At the r2SCAN+rVV10 level, ZnSnSbP (I2₁2₁2₁) shows a cell volume per atom of 26.5 Å3/atom.
According to DFT-r2SCAN, HgCd2O3 (R-3m) has a cell volume per atom of 15.1 Å3/atom.
At the DFT-r2SCAN level, Y2Au4Zn (C2/m) shows a cell volume per atom of 20.7 Å3/atom.
At the DFT-r2SCAN level, Ti₂Sn₆Ge₂O₅ (P2₁) shows a cell volume per atom of 22.0 Å3/atom.
At the r2SCAN+rVV10 level, Tl₂CdSnBr₆ (R3) shows a cell volume per atom of 33.6 Å3/atom.
According to r2SCAN+rVV10, C4H7NO4 (C2/c) has a cell volume per atom of 7.9 Å3/atom. When it is measured, the volume is 8.40 Å³/atom (293 K, diffraction).
According to r2SCAN+U, ZnMnTeO6 (P-31c) has a cell volume per atom of 10.7 Å3/atom.
At the r2SCAN+rVV10 level, PbSe (lead monoselenide) (P6₃/mmc) shows a cell volume per atom of 35.4 Å3/atom. When PbSe (Fm-3m) is measured, the volume is 28.67 Å³/atom (298 K, diffraction).
According to r2SCAN+SOC, SrMgPd₂Zn (I4̄m2) has a cell volume per atom of 20.7 Å3/atom.
At the rSCAN level, GaBP₂ (P4̄m2) shows a cell volume per atom of 15.6 Å3/atom.
According to DFT-PBEsol, Zr8W (I4/mmm) has a cell volume per atom of 21.2 Å3/atom.
According to HSE06+D3(BJ), In₂Ga₂S₃Se (Cm) has a cell volume per atom of 23.8 Å3/atom.
At the DFT-r2SCAN level, Sc₅ZrN₄ (C2/m) shows a cell volume per atom of 14.1 Å3/atom.
According to DFT (LDA), PdMgF6 (R-3) has a cell volume per atom of 11.2 Å3/atom. Experimentally, PdMgF6 (R-3) has a volume of 12.06 Å³/atom (diffraction).
According to DFT-r2SCAN, EuSbBS₄ (Pnma) has a cell volume per atom of 23.2 Å3/atom.
According to DFT-r2SCAN, Tl₂Ag₅F₁₂ (P1̄) has a cell volume per atom of 14.8 Å3/atom.
At the DFT-r2SCAN level, Fe₂Ni (Immm) (ε_biax = -1% in the (010) plane) (remark: doubtful: it relaxed to a cell whose proportions differ from the given one's by over 8%) shows a cell volume per atom of 11.5 Å3/atom.
According to DFT-PBEsol, Ir2NbAl (Fm-3m) has a cell volume per atom of 15.0 Å3/atom.
At the DFT-r2SCAN level, Ta2Nb2CN3 (Cm) (-3% uniaxial strain along [100]) shows a cell volume per atom of 10.6 Å3/atom.
According to r2SCAN+U, Pb₂CoWO₆ (lead cobalt tungstate) (C2/m) has a cell volume per atom of 12.8 Å3/atom.
According to PET-OMAD-S (machine-learned potential), Hg₄Zn₃Se₂Te₅ (R3m) (ε_biax = +2.4% in the (112̄0) plane) has a cell volume per atom of 30.8 Å3/atom.
According to DFT-r2SCAN, W₅Si₂ (I4/mmm) has a cell volume per atom of 14.9 Å3/atom.
At the SCAN+rVV10 level, MgLaAg₂ (R3̄m) shows a cell volume per atom of 23.5 Å3/atom.
At the PET-OMat-S (machine-learned potential) level, ScPt5Sb (P4/mmm) (at 4.5 GPa) shows a cell volume per atom of 17.2 Å3/atom.
According to PBE+D3, C14 ScOs₂ has a cell volume per atom of 16.4 Å3/atom.
According to DFT-r2SCAN, Sr5Ni2Pd11 (R-3m) has a cell volume per atom of 19.2 Å3/atom.
According to DFT-PBEsol, MoNi₇ (Fm3̄m) has a cell volume per atom of 11.0 Å3/atom.
At the HSE12+SOC level, Pd2GeSi (Pmc21) shows a cell volume per atom of 15.2 Å3/atom.
According to DFT-r2SCAN, FrCs₂I₃Cl₆ (C2/m) has a cell volume per atom of 36.7 Å3/atom.
According to DFT-r2SCAN, Fe₇Al₃ (C2/m) has a cell volume per atom of 12.3 Å3/atom.
At the DFT-r2SCAN level, Ba₂YSbO₆ (R3̄) shows a cell volume per atom of 15.0 Å3/atom.
According to r2SCAN+rVV10, LiNdBi (Pnma) has a cell volume per atom of 25.5 Å3/atom.